According to DFT-r2SCAN, PdAu7 (Fm-3m) has a field gradient Vzz (Pd) of 0.00 ×10²¹ V/m².
According to r2SCAN+rVV10 with HSE06 band edges, Cd at the Au position in Au2 O10 Se3 (#36) (remark: further charges may be stable) has a unpaired electrons (charge 0) of 1 and a unpaired electrons (charge -1) of 0.00.
According to r2SCAN+rVV10, cubic Cr(111) on a tetragonal Ba4As2O(001) substrate has a shortest distance across of 2.65 Å and an interface dipole of 1.72 eV.
According to r2SCAN+rVV10, Ca1 K8 Po6 (#121) has a plasma frequency of 1.99 eV, a rms Fermi velocity of 3.60 ×10⁵ m/s, a resistivity times mean free path of 126 ×10⁻¹⁶ Ω m², a lowest plasma frequency of 0.23 eV, a highest plasma frequency of 3.42 eV and a resistivity times mean free path along best axis of 50.0 ×10⁻¹⁶ Ω m².
At the DFT-r2SCAN level, Cu1 Pd1 Sn4 (#140) shows an interband ε2 (0.5 eV) of 133, an interband ε2 (0.75 eV) of 99, an interband ε2 (1 eV) of 66, an interband ε2 (1.25 eV) of 52, an interband ε2 (1.5 eV) of 43 and an interband ε2 (2 eV) of 27.
According to DFT-r2SCAN, Ag1 O4 Pd1 Pt1 (#74) has an electrons per atom (filled shells, Ag 4d) of 9.8, a band centre from the valence band top (filled shells, Ag 4d) of -2.17 eV, an electrons per atom (filled shells, Pd 4d) of 8.3, a band centre from the valence band top (filled shells, Pd 4d) of -3.14 eV, an electrons per atom (filled shells, Pt 5d) of 7.6 and a band centre from the valence band top (filled shells, Pt 5d) of -4.05 eV.
According to HISS+SOC, Ta4Se3S5 (Cm) (Cm order with 50% unlike pairs) has a computed band gap of 0.0 eV.
According to DFT-r2SCAN, B2 Be2 N5 P1 (#5) has a volume of 7 Å³/atom.
At the DFT-HSE06 level, K4 Np3 S8 Zr1 (#166) shows a computed band gap of 0.4 eV.
According to r2SCAN+rVV10, CsNpS3 (Pm-3m) has a site moments (Np) of 2.39 μB and a site moments (S) of -0.17 μB.
At the DFT-r2SCAN level, B2 O6 Pu1 Sr1 (#148) shows an energy above hull of 53 meV/atom, a cohesive energy of 6.51 eV/atom, a density of 5.63 g/cm³ and a formation energy with spin-orbit coupling of -3.084 eV/atom.
At the DFT-r2SCAN level, Sr2Ni4GaGe3 (P-4m2) shows an elastic constant (C11) of 163 GPa, an elastic constant (C12) of 44.5 GPa, an elastic constant (C13) of 76.6 GPa, an elastic constant (C33) of 122 GPa, an elastic constant (C44) of 53.0 GPa and an elastic constant (C66) of 27.0 GPa.
According to DFT-r2SCAN, Pd2AsO6 (P42/mnm) has a formation energy of -0.7 eV/atom.
According to r2SCAN with spin–orbit coupling, hole carriers in Ca2 Ge7 O16 (#117) (remark: The holes are so heavy that they may hop rather than move in bands, which the calculation assumes) has a Seebeck coefficient at 300 K (doping 1e+18 per cm³) of 743 μV/K, a Seebeck coefficient at 300 K (doping 1e+19 per cm³) of 545 μV/K, a Seebeck coefficient at 300 K (doping 1e+20 per cm³) of 348 μV/K and a Seebeck coefficient at 300 K (doping 1e+21 per cm³) of 157 μV/K.
According to DFT-PBEsol, Li4Mg4Pt3AuIn4 (P-43m) has a shear modulus of 39 GPa and a Young's modulus of 101 GPa.
At the r2SCAN+rVV10 level, Bi1 Ca1 Zr1 (#139) shows a wavelength (dip in reflectance) of 580 nm and a reflectance (dip in reflectance) of 32 %.
According to DFT-r2SCAN, Sc5TiN6 (C2/m) has an elastic constant (C11) of 467 GPa, an elastic constant (C12) of 109 GPa, an elastic constant (C13) of 103 GPa, an elastic constant (C22) of 468 GPa, an elastic constant (C23) of 104 GPa and an elastic constant (C33) of 473 GPa.
According to DFT-r2SCAN, Al2 Ni1 Rh1 (#160) (lattice parameters set to NiAgAl2 values) has a lowest optical phonon at the zone centre (negative if imaginary) of 69.88 cm⁻¹.
At the r2SCAN+rVV10 level, C15H16N2O5S (#2) shows a formation energy of -0.3 eV/atom.
At the DFT-r2SCAN level, CaTi2O2(PO4)2 (Fdd2) shows a refractive indices for light polarised (along a) of 2.057, a refractive indices for light polarised (along b) of 1.847 and a refractive indices for light polarised (along c) of 1.972.
At the HISS level, C1 F2 Sc2 (#166) (biaxially strained by +2.25% in the (0001) plane) shows a computed smallest direct gap of 2.962 eV.
According to DFT-r2SCAN, Fe1 Pd4 V1 (#47) has a nearest neighbours (Fe–Pd) of 2.68 Å and a nearest neighbours (V–Pd) of 2.68 Å.
At the r2SCAN+rVV10 level, In2 Mn1 S3 Se1 (#1) shows a hole mass (at 5° from c) of 0.75 m_e, a hole mass (at 13° from the normal to the bc plane) of 1.8 m_e and a hole mass (normal to the ac plane) of 44 m_e.
According to r2SCAN+rVV10, Cs1 Hg1 I1 S1 (#11) has a density of 5.73 g/cm³, an energy above competing phases of 102 meV/atom and a cohesive energy of 2.43 eV/atom.
At the r2SCAN+rVV10 with HSE06 band edges level, Ce on In's site in InAl3Sb4 (P-43m) shows a unpaired electrons (charge 0) of 1.
At the r2SCAN+rVV10 shifted to the HSE06 gap level, RhTc2O8 (C2/m) shows a refractive index at long wavelengths of 5.87, an electronic permittivity of 34.5, a refractive index at 589 nm of 3.45, a birefringence at long wavelengths of 5.438, a birefringence at 589 nm of 1.384 and an onset of direct absorption at 1 per μm of 0.32 eV.
According to r2SCAN+rVV10, the interface between Ti(0001) and CaF2(111) has a spacing of 2.29 Å.
According to DFT-r2SCAN, Cd2 In1 S2 Sb1 (010) (#44) has a surface energy of 0.4 J/m2.
At the r2SCAN with spin–orbit coupling level, Co2 Ge1 Sc2 (#15) shows an orbital moments (spins along b, Sc) of -0.001 μB and an orbital moments (spins along b, Co) of 0.044 μB.
According to PBEsol+D3(BJ), Ga4 In2 S5 Se1 (#8) has an electron effective mass of 0.17 m_e.
According to DFT (LDA), Ag1 Cu1 O6 V2 (#146) has a volume of 10 Å³/atom.
As measured, Ca1 Mo1 O4 (tetragonal scheelite, I41/a) has a band gap of 3.79 eV (powder, UV-vis diffuse reflectance). At the GW (G0W0 from r2SCAN) level, Ca1 Mo1 O4 (#12) shows a computed band gap of 6.9 eV.